Simulation summary

PBE+D3 run on Heusler-type Mn₃Si finished: average volume per atom = 10.8 A^3/atom; vs lab value: volume 11.67 Å³/atom (diffraction)
r2SCAN+rVV10 run on Ti₃C₂Si MAX phase, at p = 3 GPa finished: average volume per atom = 11.8 A^3/atom; vs lab value: Ti3C2Si (P63/mmc) at ambient pressure: volume 11.96 Å³/atom (diffraction)
r²SCAN run on Hf₂Nd₂O₅S₂ in I4/mmm, No. 139 finished: average volume per atom = 17.3 A^3/atom
optB88-vdW run on Ag₃P in Pm3̄m, No. 221 finished: average volume per atom = 28.6 A^3/atom
r²SCAN run on Ir₂MnHf in Pmmm, No. 47 finished: average volume per atom = 15.7 A^3/atom
r²SCAN run on Ca3As2P in P-62m, -1.5% uniaxial strain along [0001] finished: average volume per atom = 25.3 A^3/atom
DFT-LDA run on MnTl₂F₆ in P3̄m1, No. 164 finished: average volume per atom = 13.8 A^3/atom
r²SCAN run on V2SiC in P63/mmc finished: average volume per atom = 11.2 A^3/atom
GGA-PBEsol run on KCsO in R3m, No. 160 (remark: doubtful) finished: average volume per atom = 30.4 A^3/atom
r2SCAN+U+rVV10 run on TcNiBr₆ in P3̄1m, No. 162 finished: average volume per atom = 27.9 A^3/atom
r2SCAN+rVV10 run on Au₂BeSiTe₄ in I4̄, No. 82 finished: average volume per atom = 27.0 A^3/atom
GGA-PBEsol run on AlCu₂Ti in Fm3̄m, No. 225 finished: average volume per atom = 13.2 A^3/atom; vs lab value: volume 13.66 Å³/atom (diffraction)